ErSi/Si(001) stack, with Pd segregated at the interface
functional: r2SCAN with HSE06 band edges
remark: this method failed its lab check; 4f levels left out
Schottky barrier to the conduction band: 0.50 eV
Schottky barrier to the valence band: 0.62 eV

Y2Ni9Al (Cmmm)
functional: r2SCAN meta-GGA
μ_Y: -0.04 μB

Ba6Y3Cu6Co3O22 (P2/m)
functional: r2SCAN+U
net magnetization: 0.19 T
P(E_F): 26 %

ZrCu2Zn9 (P6/mmm)
functional: r2SCAN meta-GGA
450 nm reflectance: 65 %
550 nm reflectance: 69 %
633 nm reflectance: 64 %
650 nm reflectance: 63 %

Ti2MnTl (P4/mmm)
functional: r2SCAN meta-GGA
density: 9.012 g/cc
average nearest-neighbor distance ⟨d_NN⟩: 2.682 angstrom
average distance d_avg from Tl to the 12 nearest atoms: 3.036 angstrom

Na3Ca2USe6 (C2/m)
functional: r2SCAN+rVV10
Bader partial charge averaged over Na sites: 0.86 e
Bader partial charge averaged over Ca sites: 1.49 e
Bader partial charge averaged over U sites: 2.04 e
Bader partial charge averaged over Se sites: -1.26 e

C6H12N2O4 (P-1)
functional: HSE06+D3
volume: 8.1 Å3/atom
lab value: volume = 8.17 Å³/atom (120 K, diffraction)

Sc2PdAl3 (P63/mmc)
functional: r2SCAN meta-GGA
ħω_p (intraband, unscreened): 2.90 eV
lowest unscreened intraband plasma energy over electric-field directions: 2.56 eV
position of the lowest plasmon resonance: 15.97 eV
plasmonic quality factor −ε_1/ε_2 at 633 nm: 0.13
solar-weighted absorptance of an optically thick sample: 43 %
light transmittance τ_v of a 10 nm layer: 27 %

B2 OsAl
functional: r2SCAN meta-GGA
spin polarization of the current (negative for minority spin): 0.00 %
min. plasma freq. over all directions: 8.60 eV
largest principal value of the plasma frequency tensor: 8.60 eV
resistivity–mean free path product: 5.6 10⁻¹⁶ Ω m²
ρλ figure of merit along the optimum axis: 5.6 10⁻¹⁶ Ω m²
ρλ figure of merit along the least favorable axis: 5.6 10⁻¹⁶ Ω m²

MnFe6Ge (P-6m2), [11-20] axis strained uniaxially by +3.6%
functional: GGA-PBEsol
remark: doubtful
net magnetic moment μ: 0.82 μB/atom

SrBiO3 (C2/c), oxygen-site nitrogen, Wyckoff position 8f (0.18, 0.03, 0.37), chemical potentials set by the host's decomposition products
functional: r2SCAN with HSE06 band edges
remark: further charges may be stable
formation energy (charge -1, Fermi level at VBM): 5.64 eV

V6Cr5Ni (Immm)
functional: r2SCAN meta-GGA
average volume of vanadium atoms by Bader partitioning: 11.2 Å^3
average volume of chromium atoms by Bader partitioning: 13.7 Å^3
average volume of nickel atoms by Bader partitioning: 15.3 Å^3

Li2PdO2 (Immm), C on O's site, in the growth that favours it most
functional: r2SCAN with HSE06 band edges
remark: further charges may be stable
formation energy (charge 0, Fermi level at VBM): 5.67 eV
formation energy (charge -1, Fermi level at VBM): 9.34 eV

Ti4Ni5Zn (P4/mmm)
functional: r2SCAN meta-GGA
stiffness coefficient c11: 195 GPa
stiffness coefficient c12: 158 GPa
stiffness coefficient c13: 162 GPa
stiffness coefficient c33: 189 GPa
stiffness coefficient c44: 54.7 GPa
stiffness coefficient c66: 75.5 GPa

Ag3AsS4 (Pmn21), sulfur-site chlorine, Wyckoff 4b, (x, y, z) = (0.23, 0.66, 0.58)
functional: r2SCAN with HSE06 band edges
emission FWHM at 300 K for hole capture in charge state 0: 0.35 eV

Hg2Mo3I7Br (P-1)
functional: r2SCAN+rVV10
compression modulus: 15 GPa

Ba6RhI3Br2 (C2/m)
functional: r2SCAN+rVV10
volume: 40.1 Å3/atom

arsenopyrite-type IrN2
functional: HSE06 hybrid DFT
computed smallest direct band-gap energy E_g,dir: 1.75 eV
computed SOC-corrected band gap: 1.10 eV
computed smallest direct gap including spin–orbit coupling (SOC): 1.73 eV

LaMg3(111) [Fm-3m] on a MgV2O6(001) [C2/m] substrate
functional: r2SCAN+rVV10
minimum interfacial distance: 1.93 angstrom
interface dipole: -2.06 eV

A15 Mo3Ir, (110) surface plane
functional: r2SCAN meta-GGA
surface energy per unit area: 3.05 J/m²

Tl3Sc3PaS8 (R-3m)
functional: r2SCAN+rVV10
remark: without LO-TO splitting
top zone-centre optical mode: 304 cm^-1

Sc2ZnSnO6 (R3), +2% uniaxial strain along [0001], other dimensions held
functional: r2SCAN meta-GGA
average nearest-neighbor distance ⟨d_NN⟩: 2.040 angstrom
minimum distance from Sn to its nearest neighbors: 2.036 angstrom
maximum first-shell bond length around tin: 2.144 angstrom

KCa2Br5 (Immm)
functional: r2SCAN+rVV10
m_e* along b: 0.36 mₑ
electron m* (∥ a): 0.37 mₑ
electron m* (∥ c): 0.50 mₑ

MgW2O6 (Pmn21), (210) surface plane, O-terminated, with O and W2O beneath
functional: r2SCAN+U
surface energy per unit area: 0.84 J/m²